Formula, Symmetry, Theory, Result, measured
Li4FeSbTe2O12, P1, r2SCAN+U, Néel point 29 K; mean-field ordering temperature 52 K; asymptotic Curie temperature -46 K; magnon bandwidth 5.7 meV; speed of the fastest magnons 3.4 km s⁻¹; lowest magnon velocity 0.83 km s⁻¹, -
Rb2NbCl5F, I4mm, r2SCAN+rVV10, Néel point 7.2 K; mean-field ordering temperature 17 K; asymptotic Curie temperature -17 K; magnon bandwidth 9.1 meV; speed of the fastest magnons 6.9 km s⁻¹, -
Cu(O2)F, Pmn21, r²SCAN, Néel point 203 K; mean-field ordering temperature 307 K; asymptotic Curie temperature -256 K; magnon bandwidth 242 meV; speed of the fastest magnons 93 km s⁻¹; lowest magnon velocity 30 km s⁻¹, -
MgNb4VO12, P1, r2SCAN+U, Néel point 8.2 K; mean-field ordering temperature 29 K; asymptotic Curie temperature -25 K; magnon bandwidth 5.3 meV; speed of the fastest magnons 4.0 km s⁻¹; lowest magnon velocity 0.58 km s⁻¹, -
La2NiPdO6, C2/m, r²SCAN, Néel point 108 K; mean-field ordering temperature 133 K; magnon bandwidth 37 meV, -
TiNbPt6, P4/mmm, r²SCAN, Néel point 113 K; mean-field ordering temperature 142 K; asymptotic Curie temperature 118 K; magnon bandwidth 285 meV, -
Na3NiO3, P-1, r2SCAN+U, Néel point 13 K; mean-field ordering temperature 68 K; asymptotic Curie temperature 49 K, -
C6H14CuN2O6, P21, r2SCAN+rVV10, Néel point 1.2 K; mean-field ordering temperature 3.9 K; asymptotic Curie temperature -0.077 K; magnon bandwidth 3.2 meV; speed of the fastest magnons 0.81 km s⁻¹, -
CrNbF6, P-1, r2SCAN+U, Néel point 44 K; mean-field ordering temperature 67 K; asymptotic Curie temperature 24 K; magnon bandwidth 41 meV; speed of the fastest magnons 2.1 km s⁻¹; lowest magnon velocity 0.94 km s⁻¹, -
Bi2CuO4 (copper bismuthate), I4/mmm, r²SCAN, Néel point 142 K; mean-field ordering temperature 337 K; asymptotic Curie temperature -335 K; magnon bandwidth 494 meV; speed of the fastest magnons 130 km s⁻¹, Bi2CuO4 (P4/ncc): Néel temperature = 42 K (by neutron diffraction)
GdPdBi, F-43m, r2SCAN+rVV10, Néel point 16 K; mean-field ordering temperature 22 K; asymptotic Curie temperature -44 K; magnon bandwidth 2.0 meV; speed of the fastest magnons 1.2 km s⁻¹, "Néel temperature = 13.2 K (from the heat capacity and magnetisation, on a single crystal), Curie-Weiss temperature = -49.6 K (from the magnetic susceptibility, on a single crystal)"
Y2ScIn, P21/m, r²SCAN, Néel point 117 K; mean-field ordering temperature 152 K; asymptotic Curie temperature 30 K; magnon bandwidth 271 meV; speed of the fastest magnons 56 km s⁻¹; lowest magnon velocity 33 km s⁻¹, -
LiCrF4, P21/c, r2SCAN+U, Néel point 3.2 K; mean-field ordering temperature 6.5 K; asymptotic Curie temperature -6.3 K, -
FeCl2·2H2O, C2/m, r2SCAN+U+rVV10, Néel point 12 K; mean-field ordering temperature 19 K; asymptotic Curie temperature 1.9 K; magnon bandwidth 4.2 meV; speed of the fastest magnons 0.84 km s⁻¹; lowest magnon velocity 0.37 km s⁻¹, "Néel temperature = 23 K, Curie-Weiss temperature = 5 K (along perpendicular to alpha axis (alpha in ac plane, 32° from c))"
MnInF3, Pm-3m, r2SCAN+U, Néel point 66 K; mean-field ordering temperature 94 K; asymptotic Curie temperature -106 K; magnon bandwidth 9.6 meV; speed of the fastest magnons 3.6 km s⁻¹, -
FeSnSbO6, P-31c, r2SCAN+U, Néel point 49 K; mean-field ordering temperature 66 K; asymptotic Curie temperature -83 K; magnon bandwidth 7.7 meV; speed of the fastest magnons 5.1 km s⁻¹; lowest magnon velocity 3.8 km s⁻¹, -
RhTi2Te4, C2/m, r²SCAN, Néel point 150 K; mean-field ordering temperature 223 K; magnon bandwidth 174 meV; speed of the fastest magnons 48 km s⁻¹, -
rhombohedral BFO, -, r²SCAN, Néel point 653 K; mean-field ordering temperature 903 K; asymptotic Curie temperature -897 K; magnon bandwidth 105 meV; speed of the fastest magnons 37 km s⁻¹, "Néel temperature = 370 °C (rhombohedrally distorted perovskite), highest magnon energy = 72.5 meV (at 5 K, by inelastic neutron scattering, on co-aligned single crystals)"
Ta2Co2Pd, P4/mbm, r²SCAN, Néel point 121 K; asymptotic Curie temperature 53 K; speed of the fastest magnons 61 km s⁻¹, -
MnAl2I2Br6, C2/m, r2SCAN+U+rVV10, Néel point 1.2 K; mean-field ordering temperature 1.6 K; asymptotic Curie temperature -1.3 K; magnon bandwidth 0.18 meV; speed of the fastest magnons 0.11 km s⁻¹, -
Li2VI4, Cmmm, r2SCAN+U+rVV10, Néel point 7.1 K; mean-field ordering temperature 18 K; asymptotic Curie temperature 12 K; magnon bandwidth 6.7 meV; speed of the fastest magnons 0.64 km s⁻¹; lowest magnon velocity 0.21 km s⁻¹, -
CoAlTeO6, C2/c, r2SCAN+U, Néel point 80 K; mean-field ordering temperature 104 K; asymptotic Curie temperature -77 K; magnon bandwidth 15 meV; speed of the fastest magnons 9.8 km s⁻¹; lowest magnon velocity 2.5 km s⁻¹, -
MnF4 (manganese tetrafluoride), P21/c, r2SCAN+U+rVV10, Néel point 6.3 K; mean-field ordering temperature 11 K; asymptotic Curie temperature -4.0 K; magnon bandwidth 2.6 meV; speed of the fastest magnons 0.50 km s⁻¹; lowest magnon velocity 0.32 km s⁻¹, "MnF4 (amorphous): Curie-Weiss temperature = -10 K (90 to 295 K, magnetic susceptibility)"
Ti3Rh2Pt, P4/mmm, r²SCAN, Néel point 123 K; mean-field ordering temperature 254 K; asymptotic Curie temperature 236 K; magnon bandwidth 535 meV, -